Calculated properties

In experiments on CoNi (alloy, Fm-3m), the saturation moment per atom is 1.235 μB (magnetic induction). r2SCAN gives L10 CoNi a net spin moment of 1.3 μB/atom.

r2SCAN+rVV10 gives TaTe2 (P63/mmc) a net spin moment of 0.0 μB/atom.

r2SCAN and r2SCAN+rVV10 predicts that SrMg2BiSb (P3m1) has a largest linear electro-optic coefficient of 0.89 pm/V, a maximum electro-optic figure of merit n³r of 25.1 pm/V and a max. EO figure of merit n³r/ε_r (ε_r parallel to the field) of 1.63 pm/V.

As measured, TaCo2 (Fd-3m) has a volume of 12.59 Å³/atom (diffraction). PBEsol predicts that TaCo2 (Fd-3m) has a volume per atom of 12 Å^3/atom.

HSE06 predicts that monoclinic CdLa2O6Rh (P21/c) has a highest Rh on-site moment magnitude within atom-centered spheres of 0.59 μB.

r2SCAN+rVV10 predicts that perovskite CaSnO3(010) with a MgMoN2(10-10) overlayer has a W_sep of 1.87 J/m2, a shortest nearest-neighbor distance across the interface of 2.03 angstrom and an interface dipole potential of 0.290 eV.

r2SCAN gives rhombohedral BaC2N2O2 (R-3c) (absolute temperature 600 K) a phonon thermal conductivity along the a axis of 0.98 W/(m·K), a phonon thermal conductivity along b of 0.98 W/(m·K) and a lattice thermal conductivity κ_l in the c direction of 0.69 W/(m·K).

GW (G0W0 from r2SCAN) gives BeSnAsP (I212121) a theoretical direct gap E_g^dir of 1.73 eV, a quasiparticle weight at the valence band maximum of 0.78, a quasiparticle renormalization factor Z at the CBM of 0.79, a bandgap calculated with spin–orbit coupling (SOC) of 1.52 eV and a theoretical direct band gap with SOC of 1.67 eV.